Computed values

Task: estimate the r2SCAN+rVV10 result for Sc2TeSe2 (space group #71).
Answer: heat capacity at constant volume (50 K) 41.5 J/(mol K), heat capacity at constant volume (100 K) 83.5 J/(mol K), heat capacity at constant volume (200 K) 111.0 J/(mol K), heat capacity at constant volume (298 K) 118.0 J/(mol K), heat capacity at constant volume (600 K) 123.0 J/(mol K) and heat capacity at constant volume (1000 K) 124.0 J/(mol K)

As measured, ZnO (wurtzite, P63mc) has a heat capacity of 40.2 J/(mol K) (298 K).
Q: What does r2SCAN meta-GGA give for rock-salt ZnO (space group #225)?
A: The heat capacity at constant volume (50 K) is 6.4 J/(mol K), the heat capacity at constant volume (100 K) is 20.4 J/(mol K), the heat capacity at constant volume (200 K) is 36.2 J/(mol K), the heat capacity at constant volume (298 K) is 42.6 J/(mol K), the heat capacity at constant volume (600 K) is 47.8 J/(mol K) and the heat capacity at constant volume (1000 K) is 49.2 J/(mol K).

Q: What does r2SCAN+U give for GaCrSbO6 (space group #102)?
A: The heat capacity at constant volume (50 K) is 12.6 J/(mol K), the heat capacity at constant volume (100 K) is 51.3 J/(mol K), the heat capacity at constant volume (200 K) is 120.6 J/(mol K), the heat capacity at constant volume (298 K) is 161.1 J/(mol K), the heat capacity at constant volume (600 K) is 204.3 J/(mol K) and the heat capacity at constant volume (1000 K) is 216.9 J/(mol K).

Q: What does r2SCAN meta-GGA give for Hf2ZrN4 (space group #63)?
A: The heat capacity at constant volume (50 K) is 23.1 J/(mol K), the heat capacity at constant volume (100 K) is 56.0 J/(mol K), the heat capacity at constant volume (200 K) is 103.6 J/(mol K), the heat capacity at constant volume (298 K) is 132.3 J/(mol K), the heat capacity at constant volume (600 K) is 161.7 J/(mol K) and the heat capacity at constant volume (1000 K) is 169.4 J/(mol K).

Task: estimate the r2SCAN meta-GGA result for BaCr4S7 (space group #14).
Answer: heat capacity at constant volume (50 K) 54 J/(mol K), heat capacity at constant volume (100 K) 139 J/(mol K), heat capacity at constant volume (200 K) 235 J/(mol K), heat capacity at constant volume (298 K) 266 J/(mol K), heat capacity at constant volume (600 K) 290 J/(mol K) and heat capacity at constant volume (1000 K) 296 J/(mol K)

Q: What does r2SCAN meta-GGA give for LaZnSn (space group #194)?
A: The heat capacity at constant volume (50 K) is 34.2 J/(mol K), the heat capacity at constant volume (100 K) is 58.8 J/(mol K), the heat capacity at constant volume (200 K) is 70.2 J/(mol K), the heat capacity at constant volume (298 K) is 72.6 J/(mol K), the heat capacity at constant volume (600 K) is 74.4 J/(mol K) and the heat capacity at constant volume (1000 K) is 74.7 J/(mol K).

Q: What does r2SCAN meta-GGA give for Ca2(PO4)Cl (space group #57)?
A: The heat capacity at constant volume (50 K) is 23.2 J/(mol K), the heat capacity at constant volume (100 K) is 70.4 J/(mol K), the heat capacity at constant volume (200 K) is 120.8 J/(mol K), the heat capacity at constant volume (298 K) is 146.4 J/(mol K), the heat capacity at constant volume (600 K) is 179.2 J/(mol K) and the heat capacity at constant volume (1000 K) is 191.2 J/(mol K).

Q: What does r2SCAN meta-GGA give for BaBiSbO6 (space group P-31c)?
A: The heat capacity at constant volume (50 K) is 40.5 J/(mol K), the heat capacity at constant volume (100 K) is 81.9 J/(mol K), the heat capacity at constant volume (200 K) is 140.4 J/(mol K), the heat capacity at constant volume (298 K) is 174.6 J/(mol K), the heat capacity at constant volume (600 K) is 208.8 J/(mol K) and the heat capacity at constant volume (1000 K) is 218.7 J/(mol K).

Task: estimate the r2SCAN+U result for V2Si4O11 (space group P-1).
Answer: heat capacity at constant volume (50 K) 29 J/(mol K), heat capacity at constant volume (100 K) 95 J/(mol K), heat capacity at constant volume (200 K) 201 J/(mol K), heat capacity at constant volume (298 K) 269 J/(mol K), heat capacity at constant volume (600 K) 364 J/(mol K) and heat capacity at constant volume (1000 K) 400 J/(mol K)

Q: What does r2SCAN meta-GGA give for Tb2OS2 (space group #14)?
A: The heat capacity at constant volume (50 K) is 27.5 J/(mol K), the heat capacity at constant volume (100 K) is 63.0 J/(mol K), the heat capacity at constant volume (200 K) is 98.0 J/(mol K), the heat capacity at constant volume (298 K) is 110.5 J/(mol K), the heat capacity at constant volume (600 K) is 121.0 J/(mol K) and the heat capacity at constant volume (1000 K) is 123.5 J/(mol K).

Q: What does r2SCAN+rVV10 give for HfZrS6 (space group #6)?
A: The heat capacity at constant volume (50 K) is 36.8 J/(mol K), the heat capacity at constant volume (100 K) is 94.4 J/(mol K), the heat capacity at constant volume (200 K) is 155.2 J/(mol K), the heat capacity at constant volume (298 K) is 176.0 J/(mol K), the heat capacity at constant volume (600 K) is 192.8 J/(mol K) and the heat capacity at constant volume (1000 K) is 196.8 J/(mol K).

Q: What does r2SCAN+rVV10 give for LaYSe3 (space group #62)?
A: The heat capacity at constant volume (50 K) is 47.5 J/(mol K), the heat capacity at constant volume (100 K) is 92.5 J/(mol K), the heat capacity at constant volume (200 K) is 115.0 J/(mol K), the heat capacity at constant volume (298 K) is 120.5 J/(mol K), the heat capacity at constant volume (600 K) is 123.5 J/(mol K) and the heat capacity at constant volume (1000 K) is 124.5 J/(mol K).

When MgTiO3 (R-3) is measured, the heat capacity is 93.05 J/(mol K) (298.15 K, evaluated compilation).
Task: estimate the r2SCAN meta-GGA result for MgTiO3 (space group #2).
Answer: heat capacity at constant volume (50 K) 9.0 J/(mol K), heat capacity at constant volume (100 K) 30.0 J/(mol K), heat capacity at constant volume (200 K) 67.5 J/(mol K), heat capacity at constant volume (298 K) 89.5 J/(mol K), heat capacity at constant volume (600 K) 113.5 J/(mol K) and heat capacity at constant volume (1000 K) 120.5 J/(mol K)

Q: What does r2SCAN+U give for MgFeP2O7 (space group #2)?
A: The heat capacity at constant volume (50 K) is 22 J/(mol K), the heat capacity at constant volume (100 K) is 68 J/(mol K), the heat capacity at constant volume (200 K) is 136 J/(mol K), the heat capacity at constant volume (298 K) is 177 J/(mol K), the heat capacity at constant volume (600 K) is 236 J/(mol K) and the heat capacity at constant volume (1000 K) is 258 J/(mol K).

Q: What does r2SCAN+rVV10 give for CrSnSe3 (space group #11)?
A: The heat capacity at constant volume (50 K) is 42.5 J/(mol K), the heat capacity at constant volume (100 K) is 85.5 J/(mol K), the heat capacity at constant volume (200 K) is 112.0 J/(mol K), the heat capacity at constant volume (298 K) is 118.5 J/(mol K), the heat capacity at constant volume (600 K) is 123.0 J/(mol K) and the heat capacity at constant volume (1000 K) is 124.0 J/(mol K).

Q: What does r2SCAN+rVV10 give for AlGeSe3 (space group #162)?
A: The heat capacity at constant volume (50 K) is 35.0 J/(mol K), the heat capacity at constant volume (100 K) is 75.0 J/(mol K), the heat capacity at constant volume (200 K) is 106.5 J/(mol K), the heat capacity at constant volume (298 K) is 116.0 J/(mol K), the heat capacity at constant volume (600 K) is 122.5 J/(mol K) and the heat capacity at constant volume (1000 K) is 124.0 J/(mol K).

Q: What does r2SCAN+rVV10 give for Cu2GeTe3 (space group Imm2)?
A: The heat capacity at constant volume (50 K) is 61.8 J/(mol K), the heat capacity at constant volume (100 K) is 109.8 J/(mol K), the heat capacity at constant volume (200 K) is 137.4 J/(mol K), the heat capacity at constant volume (298 K) is 144.0 J/(mol K), the heat capacity at constant volume (600 K) is 148.2 J/(mol K) and the heat capacity at constant volume (1000 K) is 149.4 J/(mol K).

Q: What does r2SCAN meta-GGA give for Y4Al2O9 (space group P21/c)?
A: The heat capacity at constant volume (50 K) is 36 J/(mol K), the heat capacity at constant volume (100 K) is 111 J/(mol K), the heat capacity at constant volume (200 K) is 222 J/(mol K), the heat capacity at constant volume (298 K) is 280 J/(mol K), the heat capacity at constant volume (600 K) is 344 J/(mol K) and the heat capacity at constant volume (1000 K) is 363 J/(mol K).

Task: estimate the r2SCAN meta-GGA result for BaCu3O4 (space group #65).
Answer: heat capacity at constant volume (50 K) 38.4 J/(mol K), heat capacity at constant volume (100 K) 85.6 J/(mol K), heat capacity at constant volume (200 K) 140.0 J/(mol K), heat capacity at constant volume (298 K) 165.6 J/(mol K), heat capacity at constant volume (600 K) 189.6 J/(mol K) and heat capacity at constant volume (1000 K) 196.0 J/(mol K)

Task: estimate the r2SCAN meta-GGA result for Rb2TiSi3O9 (space group P63/m).
Answer: heat capacity at constant volume (50 K) 54 J/(mol K), heat capacity at constant volume (100 K) 116 J/(mol K), heat capacity at constant volume (200 K) 202 J/(mol K), heat capacity at constant volume (298 K) 255 J/(mol K), heat capacity at constant volume (600 K) 330 J/(mol K) and heat capacity at constant volume (1000 K) 356 J/(mol K)

Q: What does r2SCAN+rVV10 give for Cu2HgSnTe3Se (space group #8)?
A: The heat capacity at constant volume (50 K) is 94.4 J/(mol K), the heat capacity at constant volume (100 K) is 155.2 J/(mol K), the heat capacity at constant volume (200 K) is 186.4 J/(mol K), the heat capacity at constant volume (298 K) is 193.6 J/(mol K), the heat capacity at constant volume (600 K) is 197.6 J/(mol K) and the heat capacity at constant volume (1000 K) is 199.2 J/(mol K).

Task: estimate the r2SCAN meta-GGA result for LiGdSe2 (space group R-3m).
Answer: heat capacity at constant volume (50 K) 36.8 J/(mol K), heat capacity at constant volume (100 K) 72.8 J/(mol K), heat capacity at constant volume (200 K) 91.6 J/(mol K), heat capacity at constant volume (298 K) 96.0 J/(mol K), heat capacity at constant volume (600 K) 98.8 J/(mol K) and heat capacity at constant volume (1000 K) 99.6 J/(mol K)

Task: estimate the r2SCAN meta-GGA result for AgScS2 (space group #12).
Answer: heat capacity at constant volume (50 K) 28.8 J/(mol K), heat capacity at constant volume (100 K) 56.4 J/(mol K), heat capacity at constant volume (200 K) 83.2 J/(mol K), heat capacity at constant volume (298 K) 91.6 J/(mol K), heat capacity at constant volume (600 K) 97.6 J/(mol K) and heat capacity at constant volume (1000 K) 98.8 J/(mol K)

Task: estimate the r2SCAN+rVV10 result for BaAgBiSe3 (space group #11).
Answer: heat capacity at constant volume (50 K) 81.0 J/(mol K), heat capacity at constant volume (100 K) 124.2 J/(mol K), heat capacity at constant volume (200 K) 142.8 J/(mol K), heat capacity at constant volume (298 K) 146.4 J/(mol K), heat capacity at constant volume (600 K) 148.8 J/(mol K) and heat capacity at constant volume (1000 K) 149.4 J/(mol K)